Calculated properties

Task: estimate the r2SCAN meta-GGA result for intermetallic HfMn2Ag3 [P4/mmm, No. 123].
Answer: magnetic moment 0.0 μB per atom

Task: estimate the HSE06 hybrid DFT result for Ge5P6 [P21/m, No. 11].
Answer: magnetic moment 0.0 μB per atom

Q: What does r2SCAN meta-GGA give for Ca2NpS4 [Pbam]?
A: The magnetic moment is 0.4 μB per atom.

Task: estimate the r2SCAN meta-GGA result for Na4LiCuF8 (sodium lithium copper fluoride) [Cmmm, No. 65].
Answer: magnetic moment 0.0 μB per atom

Task: estimate the r2SCAN meta-GGA result for Re2O5F [P4/mmm, No. 123].
Answer: magnetic moment 0.0 μB per atom

Q: What does r2SCAN meta-GGA give for Ti6NiPt5 [C2/m]?
A: The magnetic moment is 0.0 μB per atom.

Task: estimate the r2SCAN meta-GGA result for intermetallic TaCuAl [Amm2, No. 38].
Answer: magnetic moment 0.0 μB per atom

Q: What does HSE06 hybrid DFT give for Cs2WO4 (cesium tungsten oxide) [Pnma, No. 62]?
A: The magnetic moment is 0.0 μB per atom.

Task: estimate the r2SCAN meta-GGA result for Cs3Sb4 (cesium antimonide) [Cmcm, No. 63].
Answer: magnetic moment 0.0 μB per atom

Task: estimate the r2SCAN+rVV10 result for Si3Te4 [R-3m].
Answer: magnetic moment 0.0 μB per atom

Task: estimate the r2SCAN+D4 result for Bi4As4O11S [P1, No. 1].
Answer: magnetic moment 0.0 μB per atom

Q: What does r2SCAN meta-GGA give for VGeO4 [I-4, No. 82]?
A: The magnetic moment is 0.2 μB per atom.

Task: estimate the r2SCAN meta-GGA result for intermetallic Zr3Co6Al2In [Immm, No. 71].
Answer: magnetic moment 0.3 μB per atom

Task: estimate the DFT (PBEsol) result for intermetallic NiPd3Cu2 [P4/mmm, No. 123] (remark: the magnetic order is undecided).
Answer: magnetic moment 0.2 μB per atom

Task: estimate the r2SCAN meta-GGA result for Pb2In3Cl7 (lead indium chloride) [Cmc21, No. 36].
Answer: magnetic moment 0.0 μB per atom

Task: estimate the r2SCAN+D3 result for CdCl2-type CoCl2 (remark: D3 may have made this false; in its own antiferromagnetic order).
Answer: magnetic moment 0.0 μB per atom

Task: estimate the r2SCAN meta-GGA result for intermetallic ScHfZn4 [F-43m, No. 216].
Answer: magnetic moment 0.3 μB per atom

Q: What does DFT (PBEsol) give for Ca5Sb3 [P63/mcm] (remark: the magnetic order is undecided)?
A: The magnetic moment is 0.1 μB per atom.

Q: What does r2SCAN meta-GGA give for intermetallic Y2Sc [Cm, No. 8]?
A: The magnetic moment is 0.7 μB per atom.

Q: What does r2SCAN meta-GGA give for a (11-20)-oriented surface of CaPuO4 (calcium plutonium oxide) [R-3m, No. 166] (5.8 Å slab)?
A: The magnetic moment is 0.3 μB per atom.

Q: What does r2SCAN+rVV10 give for MgZnSeS [Pna21, No. 33]?
A: The magnetic moment is 0.0 μB per atom.

Task: estimate the r2SCAN meta-GGA result for Re2Co21B6 (rhenium cobalt boride) [Fm-3m, No. 225].
Answer: magnetic moment 0.8 μB per atom

Q: What does optB86b-vdW give for full-Heusler MnFe2Si (applied [110]–[001] shear of +2.4%)?
A: The magnetic moment is 0.8 μB per atom.
Experiment gives unstrained MnFe2Si (Fm-3m) a saturation moment per atom of 0.4625 μB (2 K, spontaneous magnetization).

Task: estimate the r2SCAN meta-GGA result for intermetallic Ti3Pd5 [Cmmm, No. 65].
Answer: magnetic moment 0.0 μB per atom